Within HSE06, dichlorine monoxide [I4$_1$/amd] is found to have a calculated smallest direct band-gap energy E$_g$,dir of 2.85 eV.
Within HSE06, Li$_5$NaSb$_2$ [R3m] is found to have a calculated smallest direct band-gap energy E$_g$,dir of 1.71 eV.
Within HSE06, Na2MnSbCl [P4/nmm] is found to have a calculated smallest direct band-gap energy E$_g$,dir of 1.56 eV and a calculated SOC-corrected band gap of 1.32 eV.
Within r2SCANh, Be3N2 [P63/mmc] is found to have a calculated smallest direct band-gap energy E$_g$,dir of 6.23 eV, a density of 2.71 g/cm3 and an energy relative to competing phases of 32 meV/atom. Experimentally, it has a density of 2.71 g/cm³ (β, hexagonal, theoretical density). Experimentally, Be3N2 (Ia-3) has a band gap of 3.8 eV (film, ellipsometry).
Hg$_2$SiO$_4$ [P4$_2$/n] was studied in HSE06, where its calculated smallest direct band-gap energy E$_g$,dir equals 4.52 eV, its density equals 5.47 g/cm3 and its energy relative to competing phases equals 34 meV/atom.
Within HSE06, Hf$_3$Sc$_4$O$_{12}$ [R3] is found to have a calculated smallest direct band-gap energy E$_g$,dir of 6.08 eV.
Within r2SCAN, Eu2Si2O7 [C2/m] is found to have a calculated smallest direct band-gap energy E$_g$,dir of 0.71 eV.
zinc ferrite [R3m] was studied in r2SCAN, where its calculated smallest direct band-gap energy E$_g$,dir equals 1.41 eV. Experiment gives ZnFe2O4 (spinel, Fd-3m) a smallest direct gap of 2.3 eV (optical).
half-Heusler lithium zinc phosphide was studied in r2SCANh, where its calculated smallest direct band-gap energy E$_g$,dir equals 2.71 eV, its density equals 3.69 g/cm3 and its energy relative to competing phases equals -133 meV/atom.
BiTl$_3$S$_3$ [R3m] was studied in HSE06, where its calculated smallest direct band-gap energy E$_g$,dir equals 1.71 eV.
In$_2$HgTe$_4$ [C2/m] was studied in HSE06, where its calculated smallest direct band-gap energy E$_g$,dir equals 1.57 eV. Experimentally, In2HgTe4 (phase not stated) has a smallest direct gap of 0.94 eV.
NbS$_2$BrCl [Cm] was studied in r2SCAN+D4, where its calculated smallest direct band-gap energy E$_g$,dir equals 1.35 eV.
Within HSE06, Sr3MgTiN4 [Pnna] is found to have a calculated smallest direct band-gap energy E$_g$,dir of 2.80 eV.
Within r2SCANh, Al$_2$BeS$_4$ [Pnma] is found to have a calculated smallest direct band-gap energy E$_g$,dir of 4.04 eV and an energy relative to competing phases of -16 meV/atom.
Within r2SCAN, EuB$_2$O$_3$F$_2$ [P321] is found to have a calculated smallest direct band-gap energy E$_g$,dir of 2.59 eV.
Li2HfF6 [P-31m] was studied in HSE06, where its calculated smallest direct band-gap energy E$_g$,dir equals 10.02 eV.
Within HSE06, KNaPtH4 [Pmmm] is found to have a calculated smallest direct band-gap energy E$_g$,dir of 1.59 eV and a density of 4.01 g/cm3.
CuCs$_2$SbBr$_6$ [P3m1] was studied in HSEsol, where its calculated smallest direct band-gap energy E$_g$,dir equals 3.13 eV, its density equals 4.21 g/cm3 and its energy relative to competing phases equals 54 meV/atom.
Within HSE06, MnNaAs [P4/nmm] is found to have a calculated smallest direct band-gap energy E$_g$,dir of 1.83 eV.
Within HSE06, TaSrCsO$_4$ [Cmcm] is found to have a calculated smallest direct band-gap energy E$_g$,dir of 4.43 eV, a density of 6.71 g/cm3 and an energy relative to competing phases of 44 meV/atom.
Within HSE06, SnNaN [P6$_3$mc] is found to have a calculated smallest direct band-gap energy E$_g$,dir of 2.24 eV.
Within r2SCANh, NaLi2BeAlS4 [C2] is found to have a calculated smallest direct band-gap energy E$_g$,dir of 5.04 eV, a density of 1.95 g/cm3 and an energy relative to competing phases of 50 meV/atom.
Within r2SCANh, BiLa$_3$O$_2$S$_4$ [P4/nmm] is found to have a calculated smallest direct band-gap energy E$_g$,dir of 1.13 eV, a density of 5.52 g/cm3 and an energy relative to competing phases of 58 meV/atom.
Within HSE06, chalcopyrite CuInSe2 [I-42d] is found to have a calculated smallest direct band-gap energy E$_g$,dir of 0.75 eV. In experiments on it, the band gap is 1.0 eV (chalcopyrite, 298 K).